Compound, Space group, Case, Functional, Remark, Result, measured
Ni3Zn3Si4, Im-3m, -, "a learned potential, quasi-harmonic to first order, on a structure that the potential relaxed and DFT didn't", -, linear thermal expansion coefficient αc at 300 K calculated with a machine learning interatomic potential 12.3 ×10⁻⁶ K⁻¹, -
LiRuP, P4/nmm, -, PBEsol, -, ω_log 19.5 meV; λ × mean-squared phonon energy 175 meV², -
AuCu3-type ScIn3, Pm-3m, on the lattice of YIn3, PET-OMAD-S (machine-learned potential), -, lowest optical-branch frequency at the BZ center (negative for an imaginary mode) 76.91 cm-1, -
La2AcTl, P4/mmm, -, isotropic Eliashberg theory in PBEsol, -, superconducting Tc within the isotropic approximation to Eliashberg theory 9.2 K, -
TiB2, P6/mmm, using the VB2 cell parameters, PBEsol, -, "near-Fermi-level density of states (DOS, window half-width ≈ 0.2 eV) 0.092 states/eV per atom", -
stannite Cu2MnSnS4, I-42m, -, PBE, -, crystallographic density Dx 4.31 g/cm³; formation energy with respect to competing phases 31 meV per atom; cohesive energy 3.70 eV/atom; electronic density of states at the Fermi level N(EF) 0.01 per eV per atom, "density 4.343 g/cm³ (tetragonal, X-ray density)"
CoMnO2(OH)2, Fdd2, -, a study of an altermagnet's splitting in HSE06 (with r2SCAN+U's k-mesh correction), -, average altermagnetic splitting ⟨ΔE⟩ from HSE06 0.065 eV, -
NaNi4Sn2, I4/mcm, -, r2SCAN+rVV10, -, calculated bandgap 0.00 eV, -
Li2AlCl5, P-1, -, r2SCAN+rVV10, -, formation energy -1.98 eV/atom, -
LiRaPt2Al2, P-3m1, (01-12) surface, r2SCAN+rVV10, -, E_surf 1.03 J m⁻², -
GaAlN2, P3m1, +2% (11-20) biaxial strain, PBEsol on HSE06 bands + spin-orbit coupling, -, "orientation-averaged electron mobility at 300 K 1187 cm²/(V s); average electron mobility in the strained plane at 300 K 1189 cm²/(V s); cross-plane electron mobility (normal to the strained plane, 300 K) 1185 cm²/(V s); orientation-averaged mobility of holes at 300 K 87.45 cm²/(V s); μh (strain-plane average, 300 K) 28.85 cm²/(V s); out-of-plane hole mobility at 300 K (normal to the strain plane) 204.6 cm²/(V s)", "Al0.5Ga0.5N (alloy, P63mc): electron mobility 33.6 cm²/(V s) (film, doped, 1.4e+18 carriers per cm³, 295 K, Hall mobility, van der Pauw Hall effect); Al0.5Ga0.5N (alloy, wurtzite, P63mc): hole mobility 2.7 cm²/(V s) (film, 2.2e+17 carriers per cm³, p-type, Mg-doped, on AlN/sapphire template)"
Be, P6_3/mmc, -, PBEsol, -, bulk elastic modulus 124 GPa, bulk modulus 116 GPa
Li2OsO5, R32, (10-11) surface, r2SCAN+rVV10, -, E_vac − E_VBM (semilocal DFT) 6.86 eV; surface electron affinity Eea calculated with a semilocal XC functional 4.66 eV, -
KNa2CuO2, I4mm, at p = 12 GPa, r²SCAN, -, mean atomic volume 13.6 Å³/atom, -
BaMg5Sb4, R3m, -, HSEsol, -, calculated bandgap 0.63 eV, -
wurtzite BP, -, uniaxial strain ε = +2% along [0001], HSE06@PBE, -, "calculated direct gap Eg,dir 3.662 eV", "BP (F-43m): smallest direct gap 4.25 eV (film, photo- and electroreflectance)"
BaMo3O3N2, P-4m2, -, r²SCAN, -, crystallographic density Dx 7.42 g/cm³; cohesive energy 5.77 eV/atom; electronic density of states at the Fermi level N(EF) 0.29 per eV per atom, -
orthorhombic Ag2SO4, Fddd, -, PBE, -, formation energy -0.83 eV/atom, "formation enthalpy -170.5 kcal/mol (II, 298 K)"
Ti2Pd3Pt3, R-3m, -, r²SCAN, -, formation energy -0.81 eV/atom, -
Li5GaPb, R3m, -, r²SCAN, -, calculated bandgap 0.00 eV, -
ZrSnS4, P2/m, "ultrathin sheet, layer number N = 1", rev-vdW-DF2, -, cleaving energy 0.30 J m⁻², -
HfZr3OCl4, R3m, -, r2SCAN+rVV10, -, quasi-static Q_LSPR (−ε1/ε2) at 633 nm 0.00; R(633 nm) 34 %, -
SnGe3Se2Te2, Pm, -1.5% (001) biaxial strain, rev-vdW-DF2, -, mean atomic volume 26.4 Å³/atom, -
MgGa2, I4_1/amd, -, r²SCAN, -, "width of the energy window where the principal components of Re ε differ in sign 0.00 eV; CIELAB chroma C*ab 0.00; L* 95; a* (+ red, − green) 0.00; b* value 0.00; minimum plasma energy over polarizations 7.38 eV", -
NbRhSb, F-43m, -, PBE, -, crystallographic density Dx 8.77 g/cm³; formation energy with respect to competing phases 80 meV per atom; cohesive energy 5.47 eV/atom; electronic density of states at the Fermi level N(EF) 0.94 per eV per atom, -
Mg3Hg3Se5S, Cm, +1.5% biaxial strain in the (001) plane, GLLB-SC, -, directionally averaged hole effective mass (harmonic mean) 0.280 m_0, -
InAl3As2P2, Amm2, superlattice with 3/3 periodicity, PBEsol, doubtful, electron effective mass 0.33 m_0, -
FeGa2O4, Imma, -, r2SCAN+U, -, maximum local moment m_max 3.44 μB; saturation magnetization 0.00 T; energy by which FM order is favored over the best competing order -22 meV per magnetic atom, -
Sr2SI2, P-3m1, -, HSE06, -, calculated bandgap 3.97 eV, -
MgAl2H8, -, "Pb_Al in a sheet, 1 out of 8", PBEsol, doubtful, cell spin magnetic moment 0.500 μB; largest atomic spin magnetic moment 0.070 μB, -
HfMnIr2, Fm-3m, -, r²SCAN, -, crystallographic density Dx 16.17 g/cm³; cohesive energy 6.77 eV/atom; electronic density of states at the Fermi level N(EF) 0.19 per eV per atom, -
CdCl2, R-3m, "ultrathin sheet, 3-layer", LDA, -, cleaving energy 0.22 J m⁻², -